RuIr5 (space group Cmmm)
functional: DFT-r2SCAN
incompressibility: 374 GPa

CuScSnS3 (space group P21/m)
functional: DFT-r2SCAN
incompressibility: 49 GPa

Mg3Au4Ga (space group P4/mmm)
functional: DFT-r2SCAN
incompressibility: 97 GPa

orthorhombic Y6IrHg5 (space group Immm)
functional: DFT-r2SCAN
incompressibility: 80 GPa

K2Hg2Sb2Te5Se (space group Pmn21)
functional: DFT-r2SCAN
incompressibility: 13 GPa

monoclinic B2Al2NAsP2 (space group C2)
functional: PET-OMat-S (machine-learned potential)
incompressibility: 128 GPa

hexagonal LaSeF (space group P63/mmc)
functional: DFT-r2SCAN
incompressibility: 85 GPa

monoclinic Gd6As2PSb3 (space group C2/m)
functional: MACE-MPA-0 (machine-learned potential)
incompressibility: 66 GPa

monoclinic Zn2Ge2Bi3As (space group C2)
functional: DFT-PBEsol
incompressibility: 48 GPa

rhombohedral HfCl (space group R-3m)
functional: r²SCAN+rVV10
incompressibility: 48 GPa

trigonal Fe3Co4Pt3 (space group P3m1)
functional: MACE-MPA-0 (machine-learned potential)
incompressibility: 189 GPa

Pr4C2Cl5 (space group Immm)
functional: DFT-r2SCAN
incompressibility: 40 GPa

trigonal Sr3Mn2Cu2As4 (space group P-3m1)
functional: DFT-r2SCAN
incompressibility: 61 GPa

monoclinic RaCaFe4O7 (space group Cc)
functional: r²SCAN+U
incompressibility: 102 GPa

monoclinic Lu2TiO5 (space group C2/c)
functional: SevenNet-l3i5 (machine-learned potential)
incompressibility: 154 GPa

monoclinic In4GaN5 (space group C2/m)
functional: PET-OMat-S (machine-learned potential)
incompressibility: 161 GPa

hexagonal W2OsN (space group P63/mmc)
functional: DFT-r2SCAN
incompressibility: 391 GPa

tetragonal RhZn2Ga (space group P4/mmm)
functional: DFT-PBEsol
incompressibility: 153 GPa

hexagonal LaPd6Sn4 (space group P-6m2)
functional: DFT-r2SCAN
incompressibility: 124 GPa

orthorhombic BaSr4S5 (space group Immm)
functional: r²SCAN+rVV10
incompressibility: 52 GPa

Mg3TiO4 (space group I4/mmm)
functional: r²SCAN+U
incompressibility: 165 GPa

orthorhombic V2Ni3Rh3 (space group Pmmm)
functional: DFT-r2SCAN
incompressibility: 235 GPa

orthorhombic ZrTi5Te4 (space group Cmmm)
functional: rVV10
incompressibility: 50 GPa

tetragonal ZrCo3Al2 (space group P4/mmm)
functional: DFT-PBEsol
incompressibility: 180 GPa

monoclinic Hf2Cr2C3 (space group C2/m)
functional: DFT-r2SCAN
incompressibility: 190 GPa

tetragonal La2Sn2O5S2 (space group I4/mmm)
functional: DFT-r2SCAN
incompressibility: 118 GPa

orthorhombic La3Ru3Zn8 (space group Immm)
functional: DFT-r2SCAN
incompressibility: 73 GPa

tetragonal LaNi2GeSb (space group P4/nmm)
functional: PET-OMat-S (machine-learned potential)
incompressibility: 103 GPa

cubic NbCo4Ir (space group F-43m)
functional: DFT-r2SCAN
incompressibility: 244 GPa

Co2Fe6V3O16(PO4) (space group C2)
functional: r²SCAN+U
incompressibility: 130 GPa

C11H10N2O2S2 (space group P-1)
functional: r²SCAN+rVV10
incompressibility: 14 GPa

tetragonal FeN (space group I4/mmm)
functional: PET-OMat-S (machine-learned potential)
incompressibility: 216 GPa
experiment: FeN (P63/mmc): bulk modulus 198 GPa (synchrotron powder XRD in a diamond anvil cell)